Simulation summary

Compound & Space group & Method & Isotropic shear modulus [GPa] & Isotropic Young's modulus [GPa] & Isotropic Poisson's ratio & Elastic constant C11 [GPa] & Elastic constant C12 [GPa] & Elastic constant C13 [GPa] & experimental value \\
\hline
beta-silver iodide & P6_3mc & r2SCAN0 & 5.09 & 14.4 & 0.414 & 34.5 & 25.1 & 22.9 & shear modulus = 4.4 GPa (β), Young's modulus = 12 GPa (β), Poisson's ratio = 0.413 (wurtzite, 298 K, Hill average of measured single-crystal constants, ultrasonic pulse), C11 = 29.3 GPa (295 K), C12 = 21.3 GPa (295 K), C13 = 19.6 GPa (β, single crystal, 298 K, constant electric field) \\
CuInTe2 & I-42d & r2SCAN+D3 & 22.0 & 57.8 & 0.314 & 70.0 & 43.2 & 42.4 & Young's modulus = 64 GPa (chalcopyrite, ultrasound), Poisson's ratio = 0.313 \\
cobalt triphosphide (CoP3) & Im-3 & vdW-DF2 & 101 & 231 & 0.148 & 252 & 38.1 & 38.1 & - \\
hcp terbium & - & r2SCAN+rVV10 & 28.2 & 68.9 & 0.221 & 82.2 & 27.4 & 16.5 & shear modulus = 22.1 GPa (α, 298 K), Young's modulus = 55.7 GPa (CRC handbook value), Poisson's ratio = 0.261 (derived from other measured elastic data), C11 = 69.24 GPa (α, close-packed hexagonal, single crystal, 300 K), C12 = 25 GPa (hexagonal, single crystal, 298 K), C13 = 21.79 GPa (α, close-packed hexagonal, single crystal, 300 K) \\
Ce7Ni3 & P6_3mc & revPBE & 17.4 & 45.7 & 0.309 & 62.1 & 29.1 & 26.3 & - \\
wolframite-type zinc tungstate & - & optB88-vdW & 51.8 & 139 & 0.344 & 220 & 104 & 115 & - \\
molybdenum (Mo) & Im-3m & HSE06 & 146 & 374 & 0.286 & 541 & 166 & 166 & shear modulus = 116 GPa (bcc), Young's modulus = 332 GPa (nanoindentation), Poisson's ratio = 0.293 (fiber), C11 = 463.7 GPa (bcc, 298 K), C12 = 176 GPa (bcc) \\
akermanite dicalcium magnesium disilicate & - & revPBE & 27.3 & 73.3 & 0.340 & 125 & 81.9 & 37.4 & C11 = 175 GPa (295 K, piezoelectric resonance), C13 = 66 GPa (295 K, piezoelectric resonance) \\
hawleyite (cadmium sulfide) & - & optB86b-vdW & 15.6 & 43.0 & 0.378 & 70.2 & 53.4 & 53.4 & CdS (hexagonal, P63mc): shear modulus = 15 GPa (293 K, polycrystal average from single-crystal data), Young's modulus = 42 GPa (polycrystal, 293 K), Poisson's ratio = 0.38 (293 K, polycrystal average from single-crystal data) \\
CeRu2Si2 & I4/mmm & OFR2 & 80.0 & 205 & 0.281 & 266 & 150 & 90.1 & C11 = 214.5 GPa (tetragonal ThCr2Si2-type, 300 K, elastic constants reported in earlier work), C12 = 67 GPa (tetragonal ThCr2Si2-type, 300 K, elastic constants reported in earlier work), C13 = 80.6 GPa (tetragonal ThCr2Si2-type, 300 K, elastic constants reported in earlier work) \\
potassium tetracyanocadmate (K2Cd(CN)4) & Fd-3m & LAK & 1.72 & 5.04 & 0.462 & 26.8 & 19.7 & 19.7 & - \\
L10 titanium aluminide & - & optB86b-vdW & 70.7 & 177 & 0.250 & 207 & 61.0 & 88.1 & TiAl (γ, P4/mmm): shear modulus = 75.7 GPa (298 K), Young's modulus = 185 GPa (298 K), Poisson's ratio = 0.238 \\
cubic perovskite potassium manganese fluoride & Pm-3m & RPBE & 23.8 & 61.7 & 0.297 & 83.4 & 34.3 & 34.3 & shear modulus = 30.96 GPa (cubic perovskite, 298 K, Hill average of single-crystal elastic constants, ultrasonic pulse), Poisson's ratio = 0.294 (perovskite, single crystal, 298 K, Hill average of single-crystal constants, ultrasonic pulse), C11 = 114.6 GPa (cubic, single crystal, Brillouin scattering), C12 = 40.5 GPa (perovskite, single crystal, 298 K, Brillouin light scattering) \\